intermetallic Zr2TiZn (P4/mmm)
functional: WC
lowest optical-branch frequency at the BZ center (negative for an imaginary mode): 123.5 cm^-1

ZrIrBi (F-43m), on the lattice of ZrIrSb
functional: DFT-HSE06
calculated direct band gap: 1.405 eV

Chevrel-type Mo6CdS8
functional: DFT-r2SCAN
K_0: 70 GPa

Li2O (Pnma)
functional: DFT-PBEsol
remark: without LO-TO splitting
highest-frequency Γ mode without LO–TO splitting: 668 cm^-1
expt.: Li2O (antifluorite, Fm-3m): highest zone-centre phonon = 520 cm⁻¹ (powder, Raman spectroscopy)

Ce2PtIn8 (P4/mmm)
functional: DFT-r2SCAN
Ce 5d partial density of states at the Fermi level per eV per Ce atom: 0.43
Ce 4f partial density of states at the Fermi level per eV per Ce atom: 0.77
Pt 5d partial density of states at the Fermi level per eV per Pt atom: 0.17
In 5s partial density of states at the Fermi level per eV per In atom: 0.057
In 5p partial density of states at the Fermi level per eV per In atom: 0.22

As2TeSe2 (C2/m)
functional: r2SCAN + SOC
remark: The undoped crystal's own electrons and holes change the coefficient by 10 μV/K or more up to 10¹⁸ per cm³ at 600 K and up to 10¹⁹ at 900 K, and the second set's often at heavier doping and lower temperature too. Those values, of which some even have their sign reversed, hang on the gap, and on giving electrons and holes the same relaxation time. r2SCAN usually makes a gap too narrow. HSE06 gives these bands a gap of 0.91 eV
600 K intrinsic carrier concentration: 9.8e+16 cm⁻³
900 K intrinsic carrier concentration: 2e+18 cm⁻³

C10H9N3OS (P-1)
functional: DFT-HSE06
calculated minimum direct energy gap: 3.69 eV
calculated band gap with SOC: 3.68 eV

Na6PbO5 (I4mm)
functional: DFT-r2SCAN
remark: signs depend on the cell's orientation
SHG coefficient d33: 4.37 pm/V
SHG coefficient d31: 1.55 pm/V

MgO (Fm-3m)
functional: vdW-DF-cx
K_0: 153 GPa
expt.: bulk modulus = 162.8 GPa (periclase, 298 K, adiabatic, Voigt-Reuss-Hill average)

hafnium gallium carbide Hf4GaC2 (P63/mmc)
functional: DFT-r2SCAN
magnetization M: 0.00 μB/atom

CuBa2O2F2 (I4/mmm), [110], [001] shear strain component = +5.4%
functional: DFT-HSE06
calculated band-gap energy: 0.00 eV

Rh3PdZn4 (I4/mmm)
functional: DFT-r2SCAN
zz component of the Pd electric-field-gradient tensor in its principal axis system: 0.93 ×10²¹ V/m²
EFG asymmetry (Pd): 0.00
unsigned quadrupole coupling constant (QCC) of Pd: 14.9 MHz
highest Pd NQR frequency: 4.48 MHz
zz component of the Zn electric-field-gradient tensor in its principal axis system: -0.73 ×10²¹ V/m²
EFG asymmetry (Zn): 0.91

lanthanum cobalt boride La5Co2B6 (R-3m)
functional: DFT-r2SCAN
Drude plasma energy ħΩ_p: 2.34 eV
rms Fermi velocity ⟨v_F²⟩^(1/2): 2.91 ×10⁵ m/s
ρ_0 × λ: 27.7 ×10⁻¹⁶ Ω m²
lowest plasma frequency ω_p: 1.44 eV
maximum plasma frequency: 2.67 eV
product of bulk resistivity and mean free path (ρ_0λ) along the optimal axis: 21.4 ×10⁻¹⁶ Ω m²

Cs5AmO6 (C2/m)
functional: DFT-r2SCAN
occupation n_2p per O atom: 4.8
barycentre of the filled part of the O 2p band referenced to the valence band edge E_v: -2.22 eV

PtAgH2Cl8 (C2/m)
functional: r2SCAN+rVV10
calculated band-gap energy: 0.16 eV

MgHgSe2 (P3m1), self-trapped electron
functional: r2SCAN+rVV10
remark: no self-trapped carrier was found
energy gain upon self-trapping: 0.00 eV